Simulation summary

GGA-PBEsol predicts that AlB2-type HfB2 (space group P6/mmm) (-1.6% uniaxial strain along [0001]) has a resistivity at 300 K of 4.6 μΩ cm. When unstrained HfB2 (P6/mmm) is measured, the resistivity is 10.6 μΩ cm (298 K, probably sintered sample).
GGA-PBEsol gives TaN (space group P-62m) a resistivity at 300 K of 10.7 μΩ cm. In experiments on TaN (P-62m), the resistivity is 128 μΩ cm (ε).
r²SCAN gives cubic Laves phase Al₂Lu a resistivity at 300 K of 21.5 μΩ cm.
GGA-PBEsol predicts that MoP₂ (space group #12) has a resistivity at 300 K of 44.0 μΩ cm. Experimentally, MoP2 (orthorhombic Cmc21) has a resistivity of 25.78 μΩ cm (single crystal, 300 K, four-probe resistivity).
r²SCAN predicts that Ni₄Li₂GeSi (space group #123) has a resistivity at 300 K of 8.2 μΩ cm.
r²SCAN predicts that Na4AgAu (space group P4/mcc) has a resistivity at 300 K of 5.1 μΩ cm.
GGA-PBEsol gives Al₂RhNi (space group #123) a resistivity at 300 K of 9.9 μΩ cm.
GGA-PBEsol gives rock-salt TiN (space group Fm-3m) (remark: doubtful) a resistivity at 300 K of 14.2 μΩ cm. In the lab, it shows a resistivity of 25 μΩ cm (bulk).